Simulation summary

At the r2SCAN level, Y4NiCu3 intermetallic (space group Pm) shows a stiffness coefficient c11 of 106 GPa, a stiffness coefficient c12 of 61.6 GPa, a stiffness coefficient c13 of 56.1 GPa, a stiffness coefficient c22 of 118 GPa, a stiffness coefficient c23 of 58.0 GPa and a stiffness coefficient c33 of 102 GPa.

According to r2SCAN+rVV10, Ba2SeS6 (space group P-1) has a stiffness coefficient c11 of 55.1 GPa, a stiffness coefficient c12 of 12.9 GPa, a stiffness coefficient c13 of 21.5 GPa, a stiffness coefficient c22 of 44.6 GPa, a stiffness coefficient c23 of 27.2 GPa and a stiffness coefficient c33 of 43.0 GPa.

According to r2SCAN, Th2Re2Si2C (space group C2/m) has a stiffness coefficient c11 of 201 GPa, a stiffness coefficient c12 of 119 GPa, a stiffness coefficient c13 of 82.6 GPa, a stiffness coefficient c22 of 285 GPa, a stiffness coefficient c23 of 81.3 GPa and a stiffness coefficient c33 of 263 GPa.

According to r2SCAN, YTi2Fe9 (space group R-3m) has a stiffness coefficient c11 of 257 GPa, a stiffness coefficient c12 of 77.7 GPa, a stiffness coefficient c13 of 79.6 GPa, a stiffness coefficient c33 of 279 GPa, a stiffness coefficient c44 of 77.5 GPa and a stiffness coefficient c14 of 10.6 GPa.

According to r2SCAN, La4RuSn3 intermetallic (space group Pmm2) has a stiffness coefficient c44 of 25.8 GPa, a stiffness coefficient c55 of 21.9 GPa and a stiffness coefficient c66 of 41.6 GPa.

At the r2SCAN level, HfPd4Au3 intermetallic (space group I4/mmm) shows a stiffness coefficient c11 of 221 GPa, a stiffness coefficient c12 of 143 GPa, a stiffness coefficient c13 of 148 GPa, a stiffness coefficient c33 of 209 GPa, a stiffness coefficient c44 of 53.6 GPa and a stiffness coefficient c66 of 68.5 GPa.

At the r2SCAN level, TiTaMo2 (space group Fm-3m) shows a stiffness coefficient c11 of 292 GPa, a stiffness coefficient c12 of 167 GPa and a stiffness coefficient c44 of 31.9 GPa.

At the r2SCAN level, potassium disilicate (space group Cc) shows a stiffness coefficient c46 of 5.5 GPa.

At the r2SCAN level, calcium copper oxide (Ca2Cu3O5) (space group Cmmm) shows a stiffness coefficient c44 of 14.4 GPa, a stiffness coefficient c55 of 27.9 GPa and a stiffness coefficient c66 of 130 GPa.

According to r2SCAN+U, double perovskite Ca2FeMoO6 has a stiffness coefficient c46 of 0.5 GPa.

At the r2SCAN level, Sc3Pd2CuAl3 intermetallic (space group P-62m) shows a stiffness coefficient c11 of 186 GPa, a stiffness coefficient c12 of 72.3 GPa, a stiffness coefficient c13 of 96.1 GPa, a stiffness coefficient c33 of 132 GPa and a stiffness coefficient c44 of 73.2 GPa.

According to r2SCAN and PBEsol+U, silver chromium hafnium sulfide (AgCrHfS4) (space group Cm) has a stiffness coefficient c44 of 40.7 GPa, a stiffness coefficient c55 of 30.3 GPa, a stiffness coefficient c66 of 9.8 GPa, a stiffness coefficient c15 of 5.5 GPa, a stiffness coefficient c25 of 2.7 GPa and a stiffness coefficient c35 of -17.7 GPa.

At the r2SCAN level, Ca6Pd5Sn intermetallic (space group Immm) shows a stiffness coefficient c44 of 26.1 GPa, a stiffness coefficient c55 of 3.3 GPa and a stiffness coefficient c66 of 26.5 GPa.

At the r2SCAN+U level, lanthanum cobalt iron oxide (La4Co3FeO12) (space group P-1) shows a stiffness coefficient c44 of 78.5 GPa, a stiffness coefficient c55 of 83.4 GPa, a stiffness coefficient c66 of 76.5 GPa, a stiffness coefficient c14 of 3.5 GPa, a stiffness coefficient c15 of -0.8 GPa and a stiffness coefficient c16 of -7.8 GPa.

According to r2SCAN, silver bismuth scandium selenide (Ag2BiScSe4) (space group P2/m) has a stiffness coefficient c44 of 30.6 GPa, a stiffness coefficient c55 of 16.8 GPa, a stiffness coefficient c66 of 13.0 GPa, a stiffness coefficient c15 of 2.3 GPa, a stiffness coefficient c25 of 4.5 GPa and a stiffness coefficient c35 of -10.9 GPa.

According to r2SCAN+rVV10, PdP2S6 (space group C2) has a stiffness coefficient c44 of 5.4 GPa, a stiffness coefficient c55 of 7.9 GPa, a stiffness coefficient c66 of 36.1 GPa, a stiffness coefficient c15 of -0.4 GPa, a stiffness coefficient c25 of -0.6 GPa and a stiffness coefficient c35 of 0.1 GPa.

According to r2SCAN, La2Ag4Ga3Al intermetallic (space group P-4m2) has a stiffness coefficient c11 of 122 GPa, a stiffness coefficient c12 of 49.0 GPa, a stiffness coefficient c13 of 75.8 GPa, a stiffness coefficient c33 of 103 GPa, a stiffness coefficient c44 of 39.7 GPa and a stiffness coefficient c66 of 25.5 GPa.

According to r2SCAN, titanium niobium gallium carbide (Ti2Nb4Ga3C3) (space group C2/c) has a stiffness coefficient c44 of 129 GPa, a stiffness coefficient c55 of 130 GPa, a stiffness coefficient c66 of 98.1 GPa, a stiffness coefficient c15 of -0.5 GPa, a stiffness coefficient c25 of -0.5 GPa and a stiffness coefficient c35 of 0.1 GPa.

At the r2SCAN+U+rVV10 level, Mn3GeBr8 (space group R-3m) shows a stiffness coefficient c11 of 55.5 GPa, a stiffness coefficient c12 of 17.6 GPa, a stiffness coefficient c13 of 9.4 GPa, a stiffness coefficient c33 of 24.9 GPa, a stiffness coefficient c44 of 6.0 GPa and a stiffness coefficient c14 of 1.2 GPa.

According to r2SCAN+U, Sr3Ca5Mn5Ti3O24 (space group P1) has a stiffness coefficient c45 of -1.9 GPa, a stiffness coefficient c46 of -1.7 GPa and a stiffness coefficient c56 of 1.3 GPa.

At the r2SCAN level, YSc2Pt (space group Cmcm) shows a stiffness coefficient c11 of 115 GPa, a stiffness coefficient c12 of 50.8 GPa, a stiffness coefficient c13 of 65.8 GPa, a stiffness coefficient c22 of 104 GPa, a stiffness coefficient c23 of 52.6 GPa and a stiffness coefficient c33 of 92.2 GPa.

At the r2SCAN+rVV10 level, VN3S2Br2 (space group P-1) shows a stiffness coefficient c11 of 45.1 GPa, a stiffness coefficient c12 of 8.5 GPa, a stiffness coefficient c13 of 13.0 GPa, a stiffness coefficient c22 of 23.4 GPa, a stiffness coefficient c23 of 13.5 GPa and a stiffness coefficient c33 of 28.8 GPa.

At the r2SCAN level, Sc8Co2Sn intermetallic (space group C2/m) (remark: elastically unstable) shows a stiffness coefficient c11 of 109 GPa, a stiffness coefficient c12 of 47.5 GPa, a stiffness coefficient c13 of 51.2 GPa, a stiffness coefficient c22 of 126 GPa, a stiffness coefficient c23 of 45.1 GPa and a stiffness coefficient c33 of 97.0 GPa.

At the r2SCAN level, zirconium orthosilicate (space group I41/amd) shows a stiffness coefficient c11 of 417 GPa, a stiffness coefficient c12 of 66.3 GPa, a stiffness coefficient c13 of 154 GPa, a stiffness coefficient c33 of 480 GPa, a stiffness coefficient c44 of 110 GPa and a stiffness coefficient c66 of 49.0 GPa. As measured, it has a C11 of 423.7 GPa (ultrasonic pulse superposition and phase comparison), a C12 of 69.7 GPa (zircon, single crystal, 298 K, nonmetamict), a C13 of 154.2 GPa (zircon, single crystal, set ii of three), a C33 of 490 GPa (zircon, single crystal, nonmetamict), a C44 of 113.5 GPa (zircon, 293 K, resonant ultrasound spectroscopy) and a C66 of 48.3 GPa (zircon, single crystal, 298 K, nonmetamict).

According to r2SCAN, ErPS4 (space group I41/acd) has a stiffness coefficient c11 of 68.7 GPa, a stiffness coefficient c12 of 34.8 GPa, a stiffness coefficient c13 of 28.8 GPa, a stiffness coefficient c33 of 105 GPa, a stiffness coefficient c44 of 28.6 GPa and a stiffness coefficient c66 of 28.2 GPa.

At the r2SCAN+rVV10 level, Bi3SbSe6 (space group P21/m) shows a stiffness coefficient c46 of 4.3 GPa.

According to r2SCAN, TiP2S6 (space group Fdd2) has a stiffness coefficient c11 of 12.5 GPa, a stiffness coefficient c12 of 8.8 GPa, a stiffness coefficient c13 of 3.7 GPa, a stiffness coefficient c22 of 22.0 GPa, a stiffness coefficient c23 of 15.7 GPa and a stiffness coefficient c33 of 55.0 GPa.

At the r2SCAN level, CaMgPt intermetallic (space group Pnma) shows a stiffness coefficient c11 of 106 GPa, a stiffness coefficient c12 of 50.7 GPa, a stiffness coefficient c13 of 42.6 GPa, a stiffness coefficient c22 of 97.1 GPa, a stiffness coefficient c23 of 58.3 GPa and a stiffness coefficient c33 of 104 GPa.

According to r2SCAN, Ba2PdCu3 intermetallic (space group Fmmm) has a stiffness coefficient c44 of 23.1 GPa, a stiffness coefficient c55 of 21.2 GPa and a stiffness coefficient c66 of 23.1 GPa.

According to r2SCAN+rVV10, Ag2HgSiTe2Se2 (space group C2) has a stiffness coefficient c46 of 2.5 GPa.

At the r2SCAN level, Fe5Ni7 intermetallic (space group C2/m) shows a stiffness coefficient c44 of 131 GPa, a stiffness coefficient c55 of 102 GPa, a stiffness coefficient c66 of 125 GPa, a stiffness coefficient c15 of -11.4 GPa, a stiffness coefficient c25 of 10.3 GPa and a stiffness coefficient c35 of -11.3 GPa.

According to r2SCAN, Tc3P (space group I-42m) has a stiffness coefficient c11 of 423 GPa, a stiffness coefficient c12 of 245 GPa, a stiffness coefficient c13 of 178 GPa, a stiffness coefficient c33 of 413 GPa, a stiffness coefficient c44 of 81.1 GPa and a stiffness coefficient c66 of 125 GPa.